Calculated properties

r²SCAN+U run on RbNpTiO5 (C2/c) finished: volume per atom = 17.0 Å³ per atom
revTPSS run on MnNbSi (P-62m, #189) finished: volume per atom = 13.7 Å³ per atom; vs experiment: volume = 14.07 Å³/atom (diffraction)
MACE-MPA-0 (machine-learned potential) run on NbSi2C3 (P3m1, #156), under 6 GPa pressure finished: volume per atom = 11.4 Å³ per atom
r²SCAN run on Sn2Na3ClF6 (R-3c, #167) finished: volume per atom = 16.8 Å³ per atom
r²SCAN run on Sn2Mn3 (R-3m, #166) finished: volume per atom = 18.8 Å³ per atom
r²SCAN+rVV10 run on Nb2TaB6 (P6/mmm, #191) finished: volume per atom = 9.2 Å³ per atom
HSE12 run on HfZr3Mo2Si4 (Amm2), +1% biaxial strain in the (001) plane finished: volume per atom = 17.0 Å³ per atom
r²SCAN run on PtCeSr2O6 (P2_1/c, #14) finished: volume per atom = 14.1 Å³ per atom
r²SCAN run on GaZn2PtSc4 (R-3m, #166) finished: volume per atom = 18.2 Å³ per atom
r²SCAN run on AlCuMgCa (C2/m, #12) finished: volume per atom = 21.2 Å³ per atom
r²SCAN-L run on UGe3 (Pm-3m, #221) finished: volume per atom = 18.7 Å³ per atom; vs experiment: volume = 18.60 Å³/atom (diffraction)
r²SCAN run on Ag4IrSc5 (P4/mmm, #123) finished: volume per atom = 19.2 Å³ per atom
r²SCAN+SOC run on Ga3AlN3As (P3m1) finished: volume per atom = 13.5 Å³ per atom
r²SCAN+rVV10 run on In4CeNaS8 (R3m, #160) finished: volume per atom = 24.5 Å³ per atom
HSE06 run on Ga2Sc2BN5 (Imm2) finished: volume per atom = 11.2 Å³ per atom
PET-MAD-S 1.6 (machine-learned potential) run on SnLiNaF6 (P312, #149) finished: volume per atom = 12.0 Å³ per atom